Calculated properties

Compound & Space group & Method & Estimated Stokes shift for trivalent cerium [eV] & Estimated FWHM of each of the two Ce³⁺ emission bands at room temperature [meV] \\
\hline
F6LuY & P-6, hexagonal & an estimate of Ce³⁺'s light (PBEsol ΔSCF and a learned potential's force constants) & 0.25 & 204 \\